Crystal, Symmetry, Case, Functional, Remark, Highest zone-center phonon frequency [cm-1], lab value
BLiMgN₂, "I-4m2, tetragonal", -, DFT (r2SCAN), without LO-TO splitting, 1731, -
CuIn2, I4/mcm, on the lattice of AgIn2, DFT (PBEsol), without LO-TO splitting, 118, -
GaAl2P2Sb, P3m1, -, DFT (PBEsol), without LO-TO splitting, 412, -
KSbSn, "P6₃mc, hexagonal", -, rev-vdW-DF2, without LO-TO splitting, 169, -
AlBP₂, "R3m, rhombohedral", -, PET-OMAD-S (machine-learned potential), without LO-TO splitting, 697, -
antifluorite Li₂Te, -, uniaxial strain ∥ [111]: -1.2%, DFT (PBEsol), without LO-TO splitting, 313, -
cubic NZr, -, P = 5 GPa, DFT (PBEsol), without LO-TO splitting, 519, -
zinc-blende CdTe, "F-43m, cubic", "ε_biax = +3% in the (001) plane, all other strains zero", Stillinger-Weber (force field), without LO-TO splitting, 163, unstrained CdTe (F-43m): highest zone-centre phonon 141 cm⁻¹ (Raman scattering)
B1 SeY, -, -, SevenNet-0 (machine-learned potential), without LO-TO splitting, 178, -
diamond cubic Si, -, -, PET-MAD-S 1.6 (machine-learned potential), without LO-TO splitting, 510, "highest zone-centre phonon 15.56 THz (diamond, Raman spectroscopy)"
Heusler Pt₂ScSn, -, -, DFT (PBEsol), without LO-TO splitting, 211, -
ordered Zr₀.₅Ti₁.₅N, "Amm2, orthorhombic", -, DFT (r2SCAN), without LO-TO splitting, 604, -
Hg₃S₃SeTl₂, "Cc, monoclinic", -, r2SCAN+rVV10, without LO-TO splitting, 342, -
B2 AuLu, "Pm-3m, cubic", -, PBE+D3(BJ), without LO-TO splitting, 94, -
rock-salt RbBr, Fm-3m, -, DFT (PBEsol), without LO-TO splitting, 86, "RbBr (Fm-3m): highest zone-centre phonon 88 cm⁻¹ (film, far-infrared transmission)"
AlCu₂InO₄, "C2/m, monoclinic", -, DFT-LDA, without LO-TO splitting, 742, -
FePV, "F-43m, cubic", -, DFT (PBEsol), without LO-TO splitting, 378, -
hexagonal close-packed Zr, -, P = 4 GPa, DFT (r2SCAN), without LO-TO splitting, 163, -
BaO₄Y₂, "Pnma, orthorhombic", -, DFT (r2SCAN), without LO-TO splitting, 574, -
rock-salt PbTe, "Fm-3m, cubic", -, DFT (PBEsol), without LO-TO splitting, 45, "highest zone-centre phonon 31.46 cm⁻¹ (rocksalt, 296 K, inelastic neutron scattering)"
BaMgNa₂O₈V₂, "P-3, trigonal", -, DFT (r2SCAN), without LO-TO splitting, 912, -
C₄N₄PbRu, "P2₁, monoclinic", -, r2SCAN+rVV10, without LO-TO splitting, 2247, -
B₁₆Ba₇O₃₁, "C2, monoclinic", -, DFT (r2SCAN), without LO-TO splitting, 1564, -
Ti, "P6/mmm, hexagonal", P = 12 GPa, GFN1-xTB (tight binding), without LO-TO splitting, 317, -
hexagonal close-packed Ag, -, P = 1.5 GPa, PET-OMat-S (machine-learned potential), without LO-TO splitting, 163, -
RuIrAgCu, P3m1, -, DFT (r2SCAN), without LO-TO splitting, 255, -
wurtzite BP, P63mc, at 8 GPa, DFT (PBEsol), without LO-TO splitting, 844, "BP (zinc blende, F-43m) at ambient pressure: highest zone-centre phonon 794 cm⁻¹ (300 K, Raman scattering)"
NaNGeO, R3m, -, DFT (PBE), without LO-TO splitting, 978, -
CuLiS, "Cmcm, orthorhombic", -, DFT (r2SCAN), without LO-TO splitting, 398, -
TeZn, "F-43m, cubic", -, SevenNet-l3i5 (machine-learned potential), without LO-TO splitting, 169, "highest zone-centre phonon 177 cm⁻¹ (zinc blende, single crystal, 300 K, off-resonance Raman)"
ordered Ta₀.₅Nb₀.₅Mo, "P2/m, monoclinic", -, DFT (PBEsol), without LO-TO splitting, 242, -
CuP2, P21/c, -, DFT (PBEsol), without LO-TO splitting, 488, "CuP2 (monoclinic, P21/c): highest zone-centre phonon 496 cm⁻¹ (film, 300 K, Raman)"